Simulation summary

orthorhombic perovskite BiInO₃ (Pna2₁), electron carriers / HSE06 + SOC / Seebeck coefficient at 300 K and a carrier concentration of 1e+18 cm⁻³: -647 μV/K / Seebeck coefficient at 300 K and a carrier concentration of 1e+19 cm⁻³: -450 μV/K / Seebeck coefficient at 300 K and a carrier concentration of 1e+20 cm⁻³: -259 μV/K / Seebeck coefficient at 300 K and a carrier concentration of 1e+21 cm⁻³: -98 μV/K
Ca3 Ce2 P6 Th1 (C2/m) / r²SCAN+rVV10 / enthalpy of formation: -1.55 eV/atom
O14 P5 Y1 (C2/c), Y vacancy, crystallographic site 4e, x/a = 0, y/b = 0.47, z/c = 0.25 / r²SCAN with HSE06 band edges / number of unpaired electrons in the +2 charge state: 1 / number of unpaired electrons in the +1 charge state: 0.00 / number of unpaired electrons in the 0 charge state: 1 / number of unpaired electrons in the -2 charge state: 1 / number of unpaired electrons in the -3 charge state: 0.00
Ca2MgBi2 (Cmc21), holes / r²SCAN + SOC (remark: The undoped crystal's own electrons and holes change the coefficient by 10 μV/K or more up to 10¹⁸ per cm³ at 300 K, up to 10¹⁹ at 600 K and up to 10¹⁹ at 900 K, and the second set's often at heavier doping and lower temperature too. Those values, of which some even have their sign reversed, hang on the gap, and on giving electrons and holes the same relaxation time. r2SCAN usually makes a gap too narrow. HSE06 gives these bands a gap of 0.20 eV) / Seebeck coefficient at 300 K and a carrier concentration of 1e+18 cm⁻³: 252 μV/K / Seebeck coefficient at 300 K and a carrier concentration of 1e+19 cm⁻³: 116 μV/K / Seebeck coefficient at 300 K and a carrier concentration of 1e+20 cm⁻³: 49 μV/K
BaLaCoTaO6 (Cm) / DFT-HSE06 / highest Co on-site moment magnitude within atom-centered spheres: 2.64 Bohr magnetons
Cd3ZnTe4 (P-43m), interstitial Te / DFT-HSE06 / (0/+) CTL above the VBM: 0.35 eV / (0/+) CTL below the CBM: 1.36 eV
Ca2 O6 Sc1 Ta1 (P4/mmm) / DFT-HSE06 / cell volume per atom: 12.9 Å³ per atom
pyrochlore iridate Y₂Ir₂O₇ / DFT-r2SCAN / averaged Y self-IFC: 191 N/m / averaged Ir self-IFC: 584 N/m / averaged O self-IFC: 220 N/m
ordered Si₄Sn₀.₅Ge₂.₅C (Fmm2), shear strain of +1.5% between the [100] and [010] directions / SOGGA11 / N(E) within ~0.4 eV of E_F: 0.170 states/eV per atom
Pd1 Zn3 Zr2 (Fmmm) / DFT-r2SCAN / elastic stiffness C44: 73.3 GPa / elastic stiffness C55: 32.1 GPa / elastic stiffness C66: 33.7 GPa
LBO (LiB₃O₅) (Pna2₁) / DFT-r2SCAN / enthalpy of formation: -2.59 eV/atom [experiment: formation enthalpy -2335.9 kJ/mol (orthorhombic, 298 K)]
ordered CuBTe₀.₅Se₁.₅ (C2) / DFT-HSE06 / calculated E_g (direct): 2.06 eV / ρ: 5.88 g cm⁻³ / formation energy ΔE_cp relative to the most competing phases: 69 meV per atom
Au1 Cd2 Ga1 Te4 (I-42m) / r²SCAN+rVV10 / V_zz at the Cd nucleus: -1.53 ×10²¹ V/m² / electric field gradient asymmetry η at the cadmium nucleus: 0.00 / V_zz at the Ga nucleus: 0.134 ×10²¹ V/m² / electric field gradient asymmetry η at the gallium nucleus: 0.00 / magnitude of the Ga quadrupole coupling constant: 0.554 MHz / highest Ga NQR frequency: 0.277 MHz
Mg1 Nb2 O6 (C2/m) / DFT-HSE06 / calculated VBM–CBM gap: 5.61 eV [experiment: Mg1 Nb2 O6 (Pbcn): optical gap 4.2 eV (single crystal, 15 K, optical absorption edge)]
Ba1 Ni1 Pb3 (I4mm) / DFT-HSE06 / lowest q = 0 optical phonon frequency ν_opt (minus sign if imaginary): 54.43 cm-1
Rb3NaSc2Cl9 (P-3m1) / DFT-HSE06 / calculated bandgap E_g for a single spin orientation: 5.82 eV
As2 Bi1 La4 Se1 (P2/m) / r²SCAN+rVV10 / width of the hyperbolic frequency range: 0.00 eV / absorptive part ε_2 of the interband dielectric function averaged from 800 to 2500 nm: 1.6
ZnSnS (P21/m) / DFT-PBEsol / cell volume per atom: 21.6 Å³ per atom
Ir3 Mn1 (I4/mmm) / DFT-r2SCAN / elastic stiffness C11: 448 GPa / elastic stiffness C12: 229 GPa / elastic stiffness C13: 198 GPa / elastic stiffness C33: 452 GPa / elastic stiffness C44: 203 GPa / elastic stiffness C66: 225 GPa
As1 Se4 Ti1 (C2/m) / r²SCAN+rVV10 / bulk elastic modulus: 34 GPa
In1 O1 Pu1 Te2 (P4/nmm) / r²SCAN+rVV10 / enthalpy of formation: -1.65 eV/atom
MgLu3O (Pmmm) / DFT-r2SCAN / electron-phonon interaction constant lambda: 0.415 / electronic MFP λ_e (T = 300 K): 5.120 nm
ordered Mg₀.₅Zn₀.₅S (Pmc2₁), Zn antisite on the S site, site 2a: 0 0.17 0.39 / DFT-HSE06 (remark: further charges may be stable) / (+/2+) CTL above the VBM: 2.16 eV / (+/2+) CTL below the CBM: 1.72 eV / (0/+) CTL above the VBM: 2.62 eV / (0/+) CTL below the CBM: 1.27 eV / (−/0) CTL above the VBM: 3.44 eV / (−/0) CTL below the CBM: 0.44 eV
Ag1 Ga1 Te2 (I-42d) / TM / cell volume per atom: 30.0 Å³ per atom [experiment: volume 29.51 Å³/atom (diffraction)]
F6 Rb3 Zn1 (I4/m) / DFT-r2SCAN / magnetisation μ_0M: 0.065 T / spin polarisation P(E_F): -100 %
Ba5 O1 S4 (I4) / r²SCAN+rVV10 / magnitude of the S quadrupole coupling constant: 1.94 MHz / highest S NQR frequency: 0.986 MHz
S3 Se2 Sr6 Te1 (C2/m), electron carriers / HSE06 + SOC / Seebeck coefficient at 300 K and a carrier concentration of 1e+18 cm⁻³: -488 μV/K / Seebeck coefficient at 300 K and a carrier concentration of 1e+19 cm⁻³: -292 μV/K / Seebeck coefficient at 300 K and a carrier concentration of 1e+20 cm⁻³: -119 μV/K / Seebeck coefficient at 300 K and a carrier concentration of 1e+21 cm⁻³: -25 μV/K
6H-perovskite Ba₃MgSb₂O₉, N substitutional on O, 6h site at (0.52, 0.04, 0.25) / DFT-HSE06 / (0/+) CTL above the VBM: 0.86 eV / (0/+) CTL below the CBM: 3.96 eV / (−/0) CTL above the VBM: 2.03 eV / (−/0) CTL below the CBM: 2.79 eV
Al2 N1 O1 Ti4 (P-3m1) / DFT-r2SCAN / magnitude of the O quadrupole coupling constant: 0.439 MHz / highest O NQR frequency: 0.132 MHz / V_zz at the N nucleus: 0.36 ×10²¹ V/m² / electric field gradient asymmetry η at the nitrogen nucleus: 0.00 / magnitude of the N quadrupole coupling constant: 0.178 MHz / highest N NQR frequency: 0.133 MHz
Zr (P6₃/mmc) / DFT-r2SCAN / density of electronic states at ε_F: 1.46 per eV per atom
Pt1 Ta4 (C2/m) / r²SCAN+SOC / N(E) within ~0.4 eV of E_F: 0.801 states/eV per atom
F6 Mo1 Sr1 (R-3) / r²SCAN+U and HSE06 / high-frequency dielectric constant: 2.09 / lattice contribution to the permittivity ε_latt: 3.68 / refractive index: 1.45 / optical anisotropy Δn: 0.022 / sub-gap reflectivity R: 0.033 / α_el: 8.80 Å³ per formula unit